DFT results

According to DFT (r2SCAN), Mo3Pt (P2_1/m) has an average volume per atom of 15.5 Å3/atom. Experiment gives Mo3Pt (Pm-3n) a volume of 15.50 Å³/atom (diffraction). At the PET-OMAD-S (machine-learned potential) level, ordered Cd0.5Hg0.5Te (P-4m2) shows an average volume per atom of 34.4 Å3/atom. At the DFT (r2SCAN) level, TlLaO2 (R-3m) shows an average volume per atom of 19.3 Å3/atom. According to PET-OMAD-S (machine-learned potential), Nb5Al2C3 (R-3m) (ε_biax = +0.75% in the (0001) plane) has an average volume per atom of 13.8 Å3/atom.